r2SCAN gives SrYSe2F (P4/nmm) a mean Bader effective charge QB of Sr of 1.64 e, a mean Bader effective charge QB of Y of 1.94 e, a mean Bader effective charge QB of Se of -1.36 e and a mean Bader effective charge QB of F of -0.86 e.

r²SCAN+rVV10 with HSE06 band edges gives B_In in cubic InP (F-43m) (at the allowed chemical potentials that minimize its formation energy) a defect formation energy E^f for a mid-gap Fermi level of 2.02 eV.

r²SCAN+rVV10 gives BaO(001) (rock salt type) covered by Ag(001) (remark: this method failed a lab check: a work of adhesion's change between two substrates) a work of separation (WoS) of 0.65 J m⁻², a min(W_sep, 2γ_metal) of 0.65 J m⁻² and a wetting angle θ of 120 degrees.

r²SCAN+rVV10 shifted to the HSE06 gap predicts that BaCaHgSb2 (Cmc2_1) has a calculated absorption onset relative to the band gap of 0.22 eV, a photon energy hν at the 10 per micron onset of direct absorption of 1.86 eV, an absorption coefficient at 589 nm from direct transitions of 18 per μm and a η_max of an ideal 0.5 μm thick solar cell (direct transitions only) of 17.8 %.

r²SCAN with spin–orbit coupling predicts that holes in AsPO5 (C2/c) has a Seebeck coefficient at 900 K and a carrier concentration of 1e+18 cm⁻³ of 860 μV/K, a Seebeck coefficient at 900 K and a carrier concentration of 1e+19 cm⁻³ of 661 μV/K, a Seebeck coefficient at 900 K and a carrier concentration of 1e+20 cm⁻³ of 463 μV/K and a Seebeck coefficient at 900 K and a carrier concentration of 1e+21 cm⁻³ of 267 μV/K.

HSE06 gives CrNi5 (Cmmm) (remark: doubtful) an E_form of 0.0 eV/atom.

rVV10 predicts that ZrPtS3Te (P3m1) (with the lattice vectors of ZrHfS3Te) has a min. optical phonon freq. at Γ (imag. as negative) of 13.44 cm-1.

r2SCAN gives CaO3 (Aea2) a per-axis rms displacement of Ca atoms from equilibrium at 298 K of 0.099 Å and a per-axis rms displacement of O atoms from equilibrium at 298 K of 0.112 Å.

Measurements on Sr2CaWO6 (double perovskite, P21/c) find a band gap of 3.51 eV (powder, optical gap quoted from earlier work). HSE06 gives Sr2CaWO6 (C2/m) a calculated band gap Eg of 4.5 eV.

r2SCAN gives Ca3LaPt2Si2 (Pm) a vL (polycrystal) of 3.878 km s⁻¹, a shear sound speed (polycrystalline) of 1.939 km s⁻¹ and a Debye temperature ΘD from the average sound velocity of 222.2 K.

PBEsol gives Pd12CoSn3 (P4/mmm) an E_form of -0.4 eV/atom.

optB88-vdW gives Cs2Hg3S4 (Ibam) an E_form of -0.7 eV/atom.